Y2PtZn (space group Fm-3m, No. 225); PBEsol with the coupling to phonons; Sommerfeld coefficient: 5.78 mJ/(mol K²)
sphalerite zinc selenide; DFT (PBE); V/N: 24 Å³ per atom [observed: volume = 22.76 Å³/atom (diffraction)]
cubic indium phosphide (space group F-43m, No. 216), -2.25% [001] uniaxial strain, lateral dimensions fixed; DFT (PBEsol); calculated minimum direct band gap: 0.615 eV [observed: unstrained InP (F-43m): band gap = 1.42 eV]
GaPO4 (gallium phosphate) (space group I-4, No. 82); G0W0 with spin-orbit coupling; calculated band gap: 8.6 eV [observed: GaPO4 (P3121): band gap = 7.1 eV]
Li3Ag9Au4Te8 (space group C2, No. 5); r2SCAN+rVV10; heat of formation: -0.3 eV/atom
BiTeI (bismuth telluroiodide) (space group P3m1, No. 156); r2SCAN+rVV10; effective mass of electrons: 0.37 m_e
LuAlO3 (space group Pnma); r2SCAN meta-GGA; G-modulus: 128 GPa; tensile modulus: 323 GPa
Eu(OH)Br2 (space group P21/m, No. 11); r2SCAN meta-GGA (remark: the magnetic order is undecided); maximum on-site magnetic moment: 6.14 μ_B; μ_0M_s: 0.64 T; modulus of the electron spin polarization P(EF): 99 %; energy by which FM order is favored over the best competing order: 1 meV per magnetic atom